Simulation summary

r2SCAN + SOC gives BeO in I4/m, no. 87 a spin splitting of the valence band of 0.00 meV, a spin-splitting parameter α of the valence band of 0.00 eV Å, a spin-orbit-induced spin splitting in the conduction band of 0.00 meV and a conduction-band spin-splitting constant α of 0.00 eV Å.

HSE06 + SOC predicts that n-type conduction in SrGaAlTe4 in P4/nbm, no. 125 has a highest power factor normalised by the relaxation time at 600 K with a Seebeck coefficient of magnitude no less than 100 microvolts per K of 5.7 ×10¹⁰ W/(m K² s) and a highest power factor normalised by the relaxation time at 900 K with a Seebeck coefficient of magnitude no less than 100 microvolts per K of 15 ×10¹⁰ W/(m K² s).

r2SCAN meta-GGA gives Ca2RhIn8 in P4/mmm an unscreened intraband plasma energy of 4.95 eV, a lowest unscreened intraband plasma energy over electric-field directions of 4.02 eV, a ħω of the lowest plasmon of 11.70 eV, a plasmonic FOM (−Re ε/Im ε) at 633 nm of 0.85, a solar absorptance of an opaque sample of 26 % and a luminous transmittance T_lum for a 10 nm thin film of 19 %.

r2SCAN meta-GGA gives Ru4RhAl5 in P4/mmm, no. 123 a superconducting pairing gap of 0.019 meV, a London magnetic penetration depth of 35 nm, a coherence length ξ of 4700 nm, a γ (with electron-phonon mass enhancement) of 21 mJ/(K² mol of formula units), a total density of states at E_F (spin up + spin down) of 0.67 per eV per atom and a Drude plasma frequency of 6.6 eV.

r2SCAN+rVV10 predicts that 62.3TiO2-28.4HfO2-9.3Ta2O5 glass (mol%) (remark: a learned potential made the glass) has a specific mass of 6.29 g cm⁻³.

r2SCAN meta-GGA gives the (0 0 1) facet of Sr3Mg4In4 in Immm, no. 71 (terminated by 2 Mg, with In beneath) an electron work function of 3.60 eV.

r2SCAN meta-GGA gives CaMgCu2P2 in P-3m1, no. 164 an elastic stiffness constant C11 of 210 GPa, an elastic stiffness constant C12 of 67.2 GPa, an elastic stiffness constant C13 of 40.5 GPa, an elastic stiffness constant C33 of 105 GPa, an elastic stiffness constant C44 of 33.2 GPa and an elastic stiffness constant C14 of 17.2 GPa.

HSE06 hybrid DFT predicts that the V_Th^0 defect (6-fold site) in Th3N4 in R-3m, no. 166 (simulation box of 28 atoms) (remark: doubtful) has a calculated maximum bandgap in the neighbourhood of the Fermi energy of 1.486 eV, a net magnetic moment of the simulation cell (spin only) of 4 μ_B and a maximum spin magnetic moment on a single atom of 0.289 μ_B. Experiment gives undoped Th3N4 (R-3m) a band gap of 1.7 eV.

r2SCAN+rVV10 gives a-Sn0.55In0.39W0.06O1.86 (remark: a learned potential made the glass) a harmonic phonon specific heat at 100 K of 0.158 J g⁻¹ K⁻¹, a harmonic phonon specific heat at 150 K of 0.232 J g⁻¹ K⁻¹, a harmonic phonon specific heat at 200 K of 0.289 J g⁻¹ K⁻¹, a harmonic phonon specific heat at 250 K of 0.331 J g⁻¹ K⁻¹, a harmonic phonon specific heat at 300 K of 0.362 J g⁻¹ K⁻¹ and a harmonic phonon specific heat at 400 K of 0.402 J g⁻¹ K⁻¹.

r2SCAN meta-GGA gives Co2MoAl in P4/mmm, no. 123 a volume-normalized absorption cross section of a small nanosphere in water (400–700 nm) of 10 μm²/μm³ and a volume-normalized absorption cross section of a small nanosphere in water (700–1350 nm) of 4.1 μm²/μm³.

r2SCAN+rVV10 gives Mo-terminated Mo2B(001) with a RuAl(110) overlayer a reversible work per unit area to separate the interface into two free surfaces of 4.99 J m⁻², a metal–substrate work of adhesion W_a (not exceeding 2σ_metal) of 4.99 J m⁻² and an interface spacing of 2.29 Å.

r2SCAN meta-GGA predicts that Cs2MgFe(CN)6 in Fm-3m, no. 225 has a splitting of the top two valence bands of 0.00 eV.

HSE06 hybrid DFT predicts that HgSnS in P3m1, no. 156 has an electronic dielectric constant of 9.83, a real part of the refractive index of 3.14, a birefringence magnitude of 0.073, a R (below E_g) of 0.267 and an electronic polarisability of 15.4 Å³ per formula unit.

r2SCAN meta-GGA predicts that Gd2O3 in R-3c, no. 167 has a distance to the convex hull of 49 meV atom⁻¹, an energy of cohesion of 6.99 eV per atom and a volumetric mass density of 7.87 g cm⁻³. In the lab, Gd2O3 (phase not stated) shows a density of 7.41 g/cm³ (theoretical (fully dense)).

r2SCAN meta-GGA predicts that YCo4Si2 in P42/mnm, no. 136 has a volumetric mass density of 6.77 g cm⁻³.

r2SCAN meta-GGA predicts that monoclinic LaSc3(BO3)4 in C2/c, no. 15 (for T = 300 K) has a frequency ω at which the normalized cumulative κ_L reaches 50% of 90 cm-1 and a frequency ω at which the normalized cumulative κ_L reaches 90% of 275 cm-1.

PET-OMat-S (machine-learned potential) gives ZrTi2B6 in R-3m, no. 166 a bulk modulus B_0 of 234 GPa.

r2SCAN meta-GGA gives LaPr2N3 in Immm (remark: 4f levels left out) a distance to the convex hull of 4 meV atom⁻¹ and a volumetric mass density of 7.10 g cm⁻³.

r2SCAN meta-GGA gives BaCdV2O7 in Pnma, no. 62 an elastic stiffness constant C44 of 0.5 GPa, an elastic stiffness constant C55 of 24.3 GPa and an elastic stiffness constant C66 of 20.1 GPa.

r2SCAN meta-GGA predicts that EuRu2Si2 in I4/mmm has a calculated band gap of 0.00 eV.

HSE06 + SOC predicts that electrons in SrAu2P4 in Fddd has a highest power factor normalised by the relaxation time at 300 K with a Seebeck coefficient of magnitude no less than 100 microvolts per K of 17 ×10¹⁰ W/(m K² s).

r2SCAN meta-GGA predicts that Tl2CaO4 in Cmcm, no. 63 has a splitting of the top two valence bands of 0.40 eV.

r2SCAN meta-GGA gives ZrAu4 in I4/mmm, no. 139 (remark: doubtful: a reported test of magnetic order or of stability may not show what is said of it) a density of electronic states g(E) within roughly 0.4 eV on either side of the Fermi level of 0.472 states/eV per atom.

r2SCAN meta-GGA predicts that the (0 1 0) facet of Sc3MgAl in Cmcm, no. 63 (remark: on (010), next to Sc) has an activation barrier E_a for CH4(ads) dissociation calculated with the r2SCAN functional of 0.75 eV, a r2SCAN E_act for surface dissociation of CH4 (gas-phase initial state) of 0.627 eV and a r2SCAN saddle-point energy for CH4 dissociation of 0.63 eV.